DFT results

## Cs2TlCaCl5 (space group P4/mmm)
r²SCAN+rVV10 results
centroid of the occupied Cl 3p PDOS (E_VBM = 0): -1.35 eV

## Ni(O2)F (space group C2221)
r²SCAN+U results
mean on-site interatomic force constant (IFC) for Ni: 223 N/m
mean on-site interatomic force constant (IFC) for O: 281 N/m
mean on-site interatomic force constant (IFC) for F: 155 N/m

## NbMnAs (space group Pnma)
r2SCAN results
magnetic transition temperature (MFA): 912 K
width of the magnon spectrum: 257 meV
highest magnon speed: 44 km s⁻¹

## KInSb3P (space group P2_1/m)
perturbation theory (r²SCAN) results
electronic contribution to the dielectric constant as entered in AMSET: 10.3

## CaAu4In5 (space group C2/m)
r2SCAN results
volume-normalized absorption cross section of a small nanosphere in water (400–700 nm): 12 μm²/μm³
volume-normalized absorption cross section of a small nanosphere in water (700–1350 nm): 2.8 μm²/μm³

## CeP2O6F2 (space group P-3m1)
r²SCAN+rVV10 results
monolayer strain on release from the crystal: -1.0 %
basal spacing of the crystal: 5.22 Å
shortest interatomic distance between layers: 3.02 Å

## Sc4As3Se (space group Cmmm)
r2SCAN results
ħω_p: 3.8 eV
root mean square electron velocity on the Fermi surface: 0.69 ×10⁶ m/s
electron–phonon coupling-weighted log-average phonon energy ħω_log: 24 meV
root-mean-square phonon energy ħω_2 weighted by electron–phonon coupling: 26 meV
λ⟨(ħω)²⟩: 110 meV²
phonon energy ħω where cumulative λ(ω) reaches λ/2: 27 meV

## Sr2SnSbP (space group P2_1/m)
r²SCAN+rVV10 results
energy separation ΔE to the next valence band: 0.42 eV

## BaTe2 (space group I4/mcm), I-for-Te substitution (I_Te), in the growth environment that most promotes this defect
r²SCAN+rVV10 with HSE06 band edges results
formation energy (charge +1, Fermi level at VBM): 1.08 eV
formation energy (charge 0, Fermi level at VBM): 1.23 eV
formation energy (charge -1, Fermi level at VBM): 1.80 eV

## TeS2 (space group C2), carriers: electrons
PBEsol, with HSE06's band energies results
μ_n from full matrix elements, maximum over axes: 22 cm2/V·s
electron mobility weighted by the density-of-states effective mass to the power 3/2: 21 cm2/V·s
electron momentum scattering time: 10 fs
thermopower magnitude at an electron density of 10¹⁸ cm⁻³ from the same model: 480 μV K⁻¹
n-type density-of-states effective mass from HSE06 bands: 1.07 m₀

## MgZrRh (space group Pnma)
r2SCAN results
Mg–Rh nearest-neighbor distance: 2.66 Å
Zr–Rh nearest-neighbor distance: 2.66 Å

## CrFe3As4 (space group Pm)
r2SCAN results
chromium 3d density of states at the Fermi energy per eV per chromium atom: 0.69
iron 3d density of states at the Fermi energy per eV per iron atom: 0.76
arsenic 4s density of states at the Fermi energy per eV per arsenic atom: 0.027
arsenic 4p density of states at the Fermi energy per eV per arsenic atom: 0.22

## scheelite-type ScVO4 (space group I4_1/a)
MACE-MPA-0 (machine-learned potential) results
volume: 10.9 Å3/atom
experiment: ScVO4 (I41/amd): volume 11.79 Å³/atom (296 K, diffraction)

## VSiF6 (space group R-3)
HSE06 results
calculated E_gap: 5.02 eV

## Sr2Rh2Zn3 (space group C2/m)
r2SCAN results
remark: metallic, and in good metals electrons carry most of the heat
Wiedemann–Franz electronic thermal conductivity at room temperature: 28 W m-1 K-1
K/μ: 2.40
compressional wave velocity: 3.93 km s⁻¹
shear-wave speed c_s: 2.04 km s⁻¹
average elastic wave velocity v_m: 2.28 km s⁻¹
θ_Debye: 245 K
κ_L,min: 0.58 W m-1 K-1

## Sc11Ni4Ga9 (space group Cmmm)
r2SCAN results
resistivity–mean free path product along the worst axis: 47.4 ×10⁻¹⁶ Ω m²